Task: estimate the DFT-r2SCAN result for intermetallic Fe4Ni7Pd (P-1).
Answer: magnetic moment on the palladium atom 0.30 Bohr magnetons

Q: What does r²SCAN+rVV10 with HSE06 band edges give for a SiGe(110) [F-43m]/WS2(0001) [P6_3/mmc] junction?
A: The valence band offset ΔE_v (positive if lower in WS2) is 0.29 eV and the conduction band offset ΔE_c (positive if lower in WS2) is -0.21 eV.

Q: What does a fit to the RPA's screening (on r²SCAN's bands) give for AgZnInTe3 (I-42d)?
A: The screening parameter μ is 1.14 Å⁻¹.

Q: What does DFT-r2SCAN give for ruthenium aluminum germanide (Ru4Al3Ge) (Pmmm)?
A: The compression modulus is 228 GPa.

Q: What does r²SCAN with HSE06 band edges give for C on As's site in chalcopyrite CdSiAs2 (I-42d) (in the growth that favours it most)?
A: The charge-state 0 formation energy (E_F at the VB maximum) is 2.79 eV and the charge-state -1 formation energy (E_F at the VB maximum) is 2.81 eV.

Q: What does r²SCAN+rVV10 give for potassium actinium neptunium sulfide (K3Ac3NpS8) (R-3m)?
A: The spacing between the uppermost valence band and the next one of like spin is 0.05 eV.

Task: estimate the DFT-r2SCAN result for iridium selenide (IrSe2) (Pnma).
Answer: E_form -0.42 eV/atom

Task: estimate the DFT-r2SCAN result for potassium platinum sulfide (KPt2S3) (R-3m).
Answer: average partial charge on potassium by Bader partitioning 0.84 e, average partial charge on platinum by Bader partitioning 0.26 e and average partial charge on sulfur by Bader partitioning -0.46 e

Q: What does DFT-r2SCAN give for half-Heusler MgAuSn (remark: without LO-TO splitting)?
A: The highest Γ-point phonon frequency is 208 cm^-1.

Q: What does DFT-HSE06 give for gallium aluminum nitride (GaAlN2) (P3m1)?
A: The mean atomic volume is 10.9 Å3/atom.

Task: estimate the DFT-HSE06 result for GaAl2N3 (P63mc).
Answer: calculated E_gap 4.59 eV
Measurements on GaAl2N3 (alloy, P63mc) find a band gap of 4.87 eV (film, optical transmittance and reflectance).

Task: estimate the DFT-r2SCAN result for intermetallic RuRh2Al8 (Immm).
Answer: volume-normalised absorption cross-section of a small spherical particle in water over 400–700 nm 9.0 μm²/μm³ and volume-normalised absorption cross-section of a small spherical particle in water over 700–1350 nm 6.7 μm²/μm³

Task: estimate the r²SCAN+rVV10 result for LiAsTe2 (Cc).
Answer: As 4s PDOS per atom integrated over occupied states 1.8, centroid of the occupied As 4s PDOS (E_VBM = 0) -10.88 eV, As 4p PDOS per atom integrated over occupied states 3.1, centroid of the occupied As 4p PDOS (E_VBM = 0) -3.75 eV, Te 5s PDOS per atom integrated over occupied states 1.8 and centroid of the occupied Te 5s PDOS (E_VBM = 0) -10.63 eV

Task: estimate the DFT-r2SCAN result for Ca2Zn3Ge (Fmmm).
Answer: density of electronic states at ε_F 0.44 per eV per atom

Q: What does DFT-r2SCAN give for Be2Ge2As3P (C2) (at 600 K)?
A: The lattice thermal conductivity is 18 W/m-K, the k_L (no isotope scattering) is 19 W/m-K, the lattice thermal conductivity at a grain size of 100 nm is 8.1 W/m-K, the thermal diffusivity of the lattice is 9.0 mm²/s, the ρc_v is 2.06 MJ/(m³ K) and the heat-capacity-weighted phonon–phonon linewidth in per cent of frequency is 0.85.

Q: What does DFT-PBEsol give for intermetallic Nb9Fe2Ru (C2/m) (ε_biax = -1% in the (001) plane)?
A: The density of states N(E) averaged over approximately E_F ± 0.4 eV is 0.797 states/eV per atom, the strain energy is 3.112 meV/atom and the half-trace of the in-plane stress tensor (compression negative) is -3.171 GPa.